La₂Sb [No. 58] was studied in DFT (PBE), where its volume equals 39 Å³ per atom. In experiments on La2Sb (I4/mmm), the volume is 32.32 Å³/atom (diffraction).
ZrSc₂Se₄S [No. 12] was studied in r²SCAN+rVV10, where its density equals 4.56 g/cm³, its energy above competing phases equals 38 meV/atom and its cohesive energy equals 5.37 eV/atom.
Within PET-OMat-S (machine-learned potential), alpha-ThSi2-type LaSi2 [I41/amd] is found to have a formation energy of -0.7 eV per atom. In the lab, LaSi2 (I41/amd) shows a formation enthalpy of -0.642 eV/atom (298 K).
Within DFT (PBEsol), TeO₂ (tellurium dioxide) [No. 14] is found to have a net magnetic moment of 0.0 μB per atom.
Within r2SCAN meta-GGA, AuPdSiSb [No. 156] is found to have a lowest optical phonon at the zone centre (negative if imaginary) of 43.70 cm⁻¹.
The (010) surface of PdNiSi2 [Pmc21] (17.5 Å film) was studied in PET-OMat-S (machine-learned potential), where its surface energy equals 1.5 J/m².
AgHgNO3 [P21/m] was studied in HSE06+D3, where its formation energy equals -0.1 eV per atom.
Within GW (G0W0 from PBE), KNa2Sb [Fm-3m] is found to have a computed smallest direct gap of 1.590 eV. Experimentally, it has a band gap of 1.0 eV.